| Formula | Space group | System | Functional | Lattice thermal conductivity [W/(m K)] | Phonon thermal conductivity of the isotopically pure crystal [W/(m K)] | κ_L at 100 nm grain size [W/(m K)] | Lattice thermal diffusivity α_L [mm²/s] | Heat capacity at constant volume (C_v) [MJ/(m³ K)] | Mode-heat-capacity-weighted average anharmonic linewidth as a percentage of frequency | expt. |
|---|---|---|---|---|---|---|---|---|---|---|
| tetragonal SnSe₂ (tin selenide) | I-42d, No. 122 | at 300 K | r2SCAN+rVV10 | 1.4 | 1.4 | 1.1 | 1.0 | 1.30 | 1.5 | SnSe2 (P-3m1): thermal conductivity = 6.9 W/(m K) (single crystal, in the basal plane, 300 K, laser flash) |